Simulation summary

cubic antiperovskite MgCNi3 (at a pressure of 12 GPa) was studied in DFT (PBEsol), where its lattice parameter a equals 3.703 angstrom, its calculated density equals 6.944 g/cc, its mean distance to the closest neighbouring atom equals 2.005 angstrom, its shortest Mg nearest-neighbour distance equals 2.619 angstrom, its maximum distance from Mg to its first-shell neighbors equals 2.619 angstrom and its relative volume change equals -5.361 %. Measurements on MgCNi3 (cubic antiperovskite, Pm-3m) at ambient pressure find a = 3.806 Å (powder).